First-principles data

## WAs2 [C2/m]
r²SCAN results
atomic volume: 17.0 Å³/atom

## TbCuTe₂ [P3m1, #156]
r²SCAN results
atomic volume: 28.2 Å³/atom

## hcp Ag, uniaxial strain ∥ [1-100]: +3%
EAM (force field) results
atomic volume: 17.3 Å³/atom
measured: unstrained Ag (P63/mmc): volume 17.81 Å³/atom (diffraction)

## gamma-MoC [P-6m2, #187], 5 GPa
PET-OMAD-S (machine-learned potential) results
atomic volume: 10.0 Å³/atom

## MgZn₂S₃ [I-4m2, #119]
PET-OMat-S (machine-learned potential) results
atomic volume: 21.1 Å³/atom

## ZrNiAl₂ [Cmcm, #63]
r²SCAN results
atomic volume: 15.6 Å³/atom

## BaLuInO₄ [Pnma, #62]
r²SCAN+rVV10 results
atomic volume: 14.3 Å³/atom

## WOBr₃ [P2₁/c, #14]
r²SCAN results
atomic volume: 26.5 Å³/atom

## cubic BN
GGA-PBE results
atomic volume: 6.0 Å³/atom
measured: volume 5.91 Å³/atom (diffraction)

## cubic Rb₂S, uniaxial strain ∥ [001]: +2.25%
PW91 results
atomic volume: 40.0 Å³/atom
measured: unstrained Rb2S (Fm-3m): volume 37.31 Å³/atom (diffraction)

## hcp Zn [P63/mmc], at 8 GPa
r²SCAN results
atomic volume: 13.4 Å³/atom
measured: Zn (P63/mmc) at ambient pressure: volume 15.21 Å³/atom (diffraction)

## NiPtAl3 [P-3m1]
r²SCAN results
atomic volume: 14.8 Å³/atom

## fluorite-type LaH₂ [Fm-3m, #225]
r²SCAN results
atomic volume: 15.2 Å³/atom
measured: volume 15.00 Å³/atom (diffraction)

## V₄Si₂O₁₁ [P1, #1]
PBE+U results
atomic volume: 10.7 Å³/atom

## zinc-blende CdS [F-43m], at 1 GPa
Stillinger-Weber (force field) results
atomic volume: 24.4 Å³/atom
measured: CdS (F-43m) at ambient pressure: volume 24.81 Å³/atom (diffraction)

## MgCN₂ [I-42d, #122]
r²SCAN+rVV10 results
atomic volume: 7.6 Å³/atom

## B1 LiCl, 5 GPa
GGA-PBE results
atomic volume: 15.1 Å³/atom
measured: LiCl (Fm-3m) at ambient pressure: volume 17.00 Å³/atom (diffraction)

## V₂O₅ [C2/m, #12]
r²SCAN+U results
atomic volume: 13.1 Å³/atom
measured: V2O5 (Pmmn): volume 12.65 Å³/atom (diffraction)

## Y₂Ti₃O₉ [P2₁/m, #11]
r²SCAN results
atomic volume: 11.9 Å³/atom

## GaSbO₃ [R3m, #160]
r²SCAN results
atomic volume: 12.6 Å³/atom

## Cd₃GaSb₃ [P-6m2, #187]
r²SCAN+rVV10 results
atomic volume: 28.1 Å³/atom

## BaAcAl₆ [Pmm2, #25]
r²SCAN results
atomic volume: 25.2 Å³/atom

## ordered K₀.₅Na₀.₅H [P4/mmm, #123]
PET-OMAD-S (machine-learned potential) results
atomic volume: 18.3 Å³/atom

## SnCN₂ [R-3m, #166]
SevenNet-0 (machine-learned potential) results
atomic volume: 17.0 Å³/atom